EuPdCd (Pnma, 12 atoms per cell, X-ray diffraction) | lab-measured | cell volume 283.3 Å³
LuS (cubic, Fm-3m, Z = 4) | lab-measured | cell volume 153.1 Å³